HSEsol predicts that the (110) surface of Ni3Te2Se4 in C2/m (7.2 Å film) has a computed band gap Eg of 0.00 eV.

PBEsol gives La₂MgO₆Zr in R3̄ (in the unit cell of MgLa₂TiO₆) a computed band gap Eg of 4.34 eV.

HSE06 predicts that Cu₃GaGeHgTe₈Zn₂ in P4̄ has a computed band gap Eg of 0.46 eV.

HSE06 predicts that B₃H₁₂KZn in R3 has a computed band gap Eg of 7.45 eV.

N12-SX gives AgCNO in Cmcm (under 6 GPa pressure) a computed band gap Eg of 2.47 eV. In the lab, AgCNO (Cmcm) at ambient pressure shows an optical gap of 4.0 eV (optical).

HSE06 gives BN₄ScY₂ in Pmmm a computed band gap Eg of 0.67 eV.

optB88-vdW gives Bi2WO6 in Pca21 a computed band gap Eg of 2.13 eV.

PBEsol predicts that Au2CuSn4 in C2/m (+4.5% biaxial strain in the (010) plane, other dimensions held) has a computed band gap Eg of 0.00 eV.

HSE12 predicts that Al₂Co₂Ge in P3̄m1 has a computed band gap Eg of 0.00 eV.

DD-r2SCANH with spin-orbit coupling predicts that H₃PtRa in C2/c has a computed band gap Eg of 2.03 eV.

HSE06 gives GeSb₂SeY₄ in P2/m a computed band gap Eg of 0.00 eV.

r²SCAN gives CoIr₃Rh₁₂ in P4/mmm a computed band gap Eg of 0.00 eV.

HSE06 gives Ag₅F₂O₄P in Amm2 a computed band gap Eg of 1.49 eV.

HSE06 predicts that Li3Pa2PuTe6 in C2/m has a computed band gap Eg of 0.00 eV.

HSE06 predicts that GdH₄NO₁₂P₄ in C2/c has a computed band gap Eg of 7.52 eV.

r²SCAN gives ZrMo2N4 in Pnnm (no spin) a computed band gap Eg of 0.00 eV.